Within r2SCAN, CaAu2Zn (space group R-3m) is found to have a distance to the convex hull of 50 meV atom⁻¹, a cohesive energy per atom of 3.19 eV atom⁻¹, a density of states at the Fermi energy of 0.38 per eV per atom, a band-structure Sommerfeld coefficient γ_band of 3.64 mJ/(mol K²), a ρ_calc of 9.78 g/cm³ and a ΔE_f with SOC of -0.595 eV atom⁻¹.
MnRh2Pt (space group I-4m2, tetragonal) was studied in r2SCAN, where its distance to the convex hull equals 50 meV atom⁻¹, its cohesive energy per atom equals 5.28 eV atom⁻¹, its density of states at the Fermi energy equals 0.78 per eV per atom, its band-structure Sommerfeld coefficient γ_band equals 7.36 mJ/(mol K²), its ρ_calc equals 13.34 g/cm³ and its ΔE_f with SOC equals -0.327 eV atom⁻¹.
Within r2SCAN, BaMgSi2 (space group Pnma, orthorhombic) is found to have a distance to the convex hull of 8 meV atom⁻¹, a cohesive energy per atom of 3.69 eV atom⁻¹, a density of states at the Fermi energy of 0.18 per eV per atom, a band-structure Sommerfeld coefficient γ_band of 1.72 mJ/(mol K²) and a ρ_calc of 3.67 g/cm³.
Experiment gives TiSi2 (Fddd) a heat capacity of 65.5 J/(mol K) (298.15 K). Within r2SCAN, C54 TiSi2 (space group Fddd, orthorhombic) is found to have an isobaric heat capacity at 300 K of 65.7 J/(mol K), a specific heat capacity at 300 K of 0.631 kJ/(kg K) and an electronic heat capacity of 0.6 J/(mol K).
Zr6CoSe2 (space group P-62m) was studied in PBEsol+DMFT, where its electronic specific-heat coefficient γ equals 12.960 mJ/(mol K²).
ZrNi2 (space group Cmcm, orthorhombic) was studied in r2SCAN, where its distance to the convex hull equals 17 meV atom⁻¹, its cohesive energy per atom equals 5.43 eV atom⁻¹, its density of states at the Fermi energy equals 0.77 per eV per atom, its band-structure Sommerfeld coefficient γ_band equals 5.46 mJ/(mol K²) and its ρ_calc equals 8.16 g/cm³.
CaAgP (space group P-62m) was studied in r2SCAN, where its constant-volume heat capacity at 50 K equals 22.8 J/(mol K), its constant-volume heat capacity at 100 K equals 47.1 J/(mol K), its constant-volume heat capacity at 200 K equals 65.4 J/(mol K), its constant-volume heat capacity at 298 K equals 70.2 J/(mol K), its constant-volume heat capacity at 600 K equals 73.8 J/(mol K) and its constant-volume heat capacity at 1000 K equals 74.4 J/(mol K).
TiVSn2S8 (space group P2/m, monoclinic) (-1% isotropic strain within the (001) plane) was studied in PBEsol+DMFT, where its electronic specific-heat coefficient γ equals 31.96 mJ/(mol K²).
Within PBEsol+DMFT, ZrPdGe2 (space group P4/nmm) is found to have an electronic specific-heat coefficient γ of 5.488 mJ/(mol K²).
BaRhCuZn (space group R3m, rhombohedral) was studied in r2SCAN, where its distance to the convex hull equals 13 meV atom⁻¹, its cohesive energy per atom equals 3.50 eV atom⁻¹, its density of states at the Fermi energy equals 0.48 per eV per atom, its band-structure Sommerfeld coefficient γ_band equals 4.56 mJ/(mol K²) and its ρ_calc equals 6.79 g/cm³.
Within PET-MAD, harmonic, on a structure that the potential relaxed and DFT didn't, Pb2TiO6 (space group Pbcn) is found to have an upper edge divided by lower edge of the lowest-frequency gap in the phonon spectrum computed with a machine-learning force field (1 without a gap) of 1, a ZPE (MLIP) of 61.4 meV atom⁻¹ and a vibrational entropy at 298 K from a machine-learning potential of 191.7 J/(mol K).
Ti2Ni2Sn (space group P42/mnm) was studied in r2SCAN, where its vibrational entropy at 50 K equals 9.0 J/(mol K), its vibrational entropy at 100 K equals 42.0 J/(mol K), its vibrational entropy at 200 K equals 106.0 J/(mol K), its vibrational entropy at 298 K equals 150.5 J/(mol K), its vibrational entropy at 600 K equals 234.5 J/(mol K) and its vibrational entropy at 1000 K equals 298.0 J/(mol K).
NbMo (space group Cmmm, orthorhombic) was studied in PET-OMAD-S (machine-learned potential), where its min. optical phonon freq. at Γ (imag. as negative) equals 173.8 cm⁻¹, its isotropically averaged linear thermal expansion coefficient (TEC) at 300 K equals 6.009 ×10⁻⁶ K⁻¹, its Grüneisen coefficient at a temperature of 300 K equals 1.529, its isobaric heat capacity at 300 K equals 47.24 J/(mol K) and its standard entropy at 298.15 K equals 61.44 J/(mol K).
Within PBEsol+DMFT, Fe6C3N2 (space group R-3m, rhombohedral) (6 GPa) is found to have an electronic specific-heat coefficient γ of 39.94 mJ/(mol K²).
Ta3Co2In3 (space group P-62m, hexagonal) was studied in PBEsol+DMFT, where its electronic specific-heat coefficient γ equals 32.984 mJ/(mol K²).
CaBe2N2 (space group I4/mcm, tetragonal) was studied in r2SCAN, where its vibrational entropy at 50 K equals 2.0 J/(mol K), its vibrational entropy at 100 K equals 12.5 J/(mol K), its vibrational entropy at 200 K equals 40.5 J/(mol K), its vibrational entropy at 298 K equals 66.5 J/(mol K), its vibrational entropy at 600 K equals 131.0 J/(mol K) and its vibrational entropy at 1000 K equals 188.0 J/(mol K).
Within r2SCAN, harmonic, at constant volume, ScCo2B2 (space group I4/mmm) is found to have a C_V(298 K) from r2SCAN harmonic phonons of 96.5 J/(mol K).
As measured, Y2O3 (Ia-3) has a heat capacity of 102 J/(mol K) (298.15 K, evaluated compilation). Within r2SCAN, harmonic, at constant volume, cubic Y2O3 (space group Ia-3) is found to have a C_V(298 K) from r2SCAN harmonic phonons of 100.5 J/(mol K).
amorphous Ti0.33Bi0.31Ta0.24La0.12O1.905 was studied in r2SCAN+rVV10 (remark: a learned potential made the glass), where its phonon entropy at 300 K equals 2.69 k_B per atom and its ZPE equals 64.1 meV atom⁻¹.
Sr3In2Ge3O12 garnet was studied in r2SCAN, where its constant-volume heat capacity at 50 K equals 58 J/(mol K), its constant-volume heat capacity at 100 K equals 164 J/(mol K), its constant-volume heat capacity at 200 K equals 310 J/(mol K), its constant-volume heat capacity at 298 K equals 384 J/(mol K), its constant-volume heat capacity at 600 K equals 462 J/(mol K) and its constant-volume heat capacity at 1000 K equals 484 J/(mol K).
Within r2SCAN, Pd3TlH (space group Pm-3m, cubic) is found to have a density at 300 K of 12.38 g/cm³, a static bulk modulus of 150 GPa, an incompressibility at 0 K of 142 GPa, an incompressibility at 300 K of 131 GPa, an isobaric heat capacity at 300 K of 126.5 J/(mol K) and a specific heat capacity at 300 K of 0.241 kJ/(kg K).
Within r2SCAN, CaLaNiPd (space group Amm2) is found to have a distance to the convex hull of 48 meV atom⁻¹, a cohesive energy per atom of 4.16 eV atom⁻¹, a density of states at the Fermi energy of 0.56 per eV per atom, a band-structure Sommerfeld coefficient γ_band of 5.24 mJ/(mol K²) and a ρ_calc of 6.14 g/cm³.
In the lab, GeS2 (phase not stated) shows a standard entropy of 87.4 J/(mol K) (298 K). Within r2SCAN+rVV10, harmonic, GeS2 (space group Ibam, orthorhombic) is found to have a ratio of upper to lower edge energy of the lowest-energy phonon gap with the r2SCAN meta-GGA (taken as 1 if gapless) of 1.18, a phonon zero-point energy computed with the r2SCAN functional of 43.5 meV atom⁻¹ and a r2SCAN vibrational entropy at 298 K of 91.2 J/(mol K).
Within r2SCAN+U+rVV10, Rb2WBr6 (space group C2/m) is found to have a vibrational entropy at 50 K of 106.2 J/(mol K), a vibrational entropy at 100 K of 218.7 J/(mol K), a vibrational entropy at 200 K of 358.2 J/(mol K), a vibrational entropy at 298 K of 444.6 J/(mol K), a vibrational entropy at 600 K of 599.4 J/(mol K) and a vibrational entropy at 1000 K of 713.7 J/(mol K).
Mg6RhAu3 (space group P2_1/m, monoclinic) was studied in r2SCAN, where its distance to the convex hull equals 37 meV atom⁻¹, its cohesive energy per atom equals 3.10 eV atom⁻¹, its density of states at the Fermi energy equals 0.28 per eV per atom, its band-structure Sommerfeld coefficient γ_band equals 6.5 mJ/(mol K²), its ρ_calc equals 7.98 g/cm³ and its ΔE_f with SOC equals -0.514 eV atom⁻¹.
In experiments on unstrained SrRuO3 (Pnma), the Sommerfeld coefficient is 33 mJ/(mol K²). Within PBEsol+DMFT, tetragonal SrRuO3 (space group I4/mcm, tetragonal) (+0.5% isotropic strain within the (110) plane) is found to have an electronic specific-heat coefficient γ of 38.885 mJ/(mol K²).
Within r2SCAN, Fe2Ir (space group Cmcm, orthorhombic) is found to have a distance to the convex hull of 20 meV atom⁻¹, a cohesive energy per atom of 5.64 eV atom⁻¹, a density of states at the Fermi energy of 0.41 per eV per atom, a band-structure Sommerfeld coefficient γ_band of 2.85 mJ/(mol K²), a ρ_calc of 12.9 g/cm³ and a ΔE_f with SOC of -0.154 eV atom⁻¹.
Within r2SCAN, SrEuZn2O2S2 (space group P3m1, trigonal) is found to have a distance to the convex hull of 11 meV atom⁻¹, a cohesive energy per atom of 4.36 eV atom⁻¹, a density of states at the Fermi energy of 0.13 per eV per atom, a band-structure Sommerfeld coefficient γ_band of 2.56 mJ/(mol K²) and a ρ_calc of 5.12 g/cm³.
YbFe6Ga6 (space group Immm, orthorhombic) was studied in r2SCAN, where its distance to the convex hull equals 3 meV atom⁻¹, its cohesive energy per atom equals 3.86 eV atom⁻¹, its density of states at the Fermi energy equals 0.50 per eV per atom, its band-structure Sommerfeld coefficient γ_band equals 15.5 mJ/(mol K²), its ρ_calc equals 8.41 g/cm³ and its ΔE_f with SOC equals -0.250 eV atom⁻¹.
Within PBEsol+DMFT, a (110)-oriented CoPtSi surface (space group F-43m, cubic) (5.8 Å thin film) is found to have an electronic specific-heat coefficient γ of 54.03 mJ/(mol K²).
YBiO4 (space group P2_1/c, monoclinic) was studied in r2SCAN, where its vibrational entropy at 50 K equals 9.0 J/(mol K), its vibrational entropy at 100 K equals 33.6 J/(mol K), its vibrational entropy at 200 K equals 84.6 J/(mol K), its vibrational entropy at 298 K equals 128.4 J/(mol K), its vibrational entropy at 600 K equals 220.2 J/(mol K) and its vibrational entropy at 1000 K equals 293.4 J/(mol K).
HfGe2O6 (space group C2/c) was studied in r2SCAN, where its vibrational entropy at 50 K equals 15.3 J/(mol K), its vibrational entropy at 100 K equals 49.5 J/(mol K), its vibrational entropy at 200 K equals 117.9 J/(mol K), its vibrational entropy at 298 K equals 176.4 J/(mol K), its vibrational entropy at 600 K equals 305.1 J/(mol K) and its vibrational entropy at 1000 K equals 412.2 J/(mol K).